Formula	Symmetry	Case	Method	Remark	Net magnetic moment [μB per atom]	experiment
Sc₈Fe₃Ru₄	Pm-3m, no. 221	-	DFT (PBEsol)	-	0.1	-
Y₃ThN₄	Pm-3m, no. 221	-	DFT (r2SCAN)	-	0.0	-
HgZnPdF₆	P-31c, no. 163	-	DFT (r2SCAN)	-	0.0	-
FeNi₅Cu₂	I4/mmm, no. 139	-	DFT (r2SCAN)	-	0.8	-
WCoNi₂Al₄	P4/mmm, no. 123	-	hybrid DFT (HSE06)	-	0.2	-
Cu₇MgRh₆O₁₄	R-3, no. 148	-	DFT (r2SCAN)	-	0.0	-
CsEu₂Cl₅	I4/mcm, no. 140	-	r2SCAN+rVV10	-	1.8	-
Rb₄IrS₄	C2/m, no. 12	fixed Cs₄IrS₄ cell	DFT (PBEsol)	-	0.3	-
KFe₂Ti₄O₁₁(OH)	C2/m, no. 12	-	r2SCAN+U	-	0.0	-
ThAg₈Al₄	I4/mmm, no. 139	-	DFT (r2SCAN)	-	0.0	-
VPt₃	Pm-3m, no. 221	[111] axis strained uniaxially by +1%	LAK	doubtful	0.4	unstrained VPt3 (Pm-3m): saturation moment per atom 0.025 μB (4.2 K, high-field magnetization to 150 kOe)
Fe4Al3Ge	P4/mmm	-	PBEsol+SOC	-	0.2	-
MnAu₂Zn	Fm-3m, no. 225	-	optPBE-vdW	-	1.0	MnAu2Zn (B2, Pm-3m): saturation moment per atom 1.15 μB
Hf₃Al₃C	Fd-3m, no. 227	-	DFT (r2SCAN)	-	0.0	-
Ca₃AsP₂	P-62m, no. 189	-	DFT (r2SCAN)	-	0.0	-
RbHg2TcBr8	P-1	-	r2SCAN+rVV10	-	0.0	-
La₄Cu₂F	I4/mmm, no. 139	-	DFT (r2SCAN)	-	0.0	-
CsSnSe₃	P-1, no. 2	-	r2SCAN+rVV10	-	0.0	-
Zr₅Ir₃B	P6₃/mcm, no. 193	-	DFT (PBEsol)	-	0.0	-
ScHf6N8	Fm-3m	-	DFT (r2SCAN)	-	0.0	-
Cu₂AuCl₆	C2/c, no. 15	-	r2SCAN+U+rVV10	-	0.1	-
Ga4As3N	P-43m	-	DFT (r2SCAN)	-	0.0	-
MgPd₂Si	Fm-3m, no. 225	-	DFT (r2SCAN)	-	0.0	-
BiZnO₂Cl	P2₁/m, no. 11	-	DFT (r2SCAN)	-	0.0	-